compound	symmetry	case	functional	average volume per atom [Å3/atom]	measured
LaCuO3	R-3c	+1% uniaxial strain along [11-20]	PBEsol	11	unstrained LaCuO3 (R-3c): volume 11.54 Å³/atom (diffraction)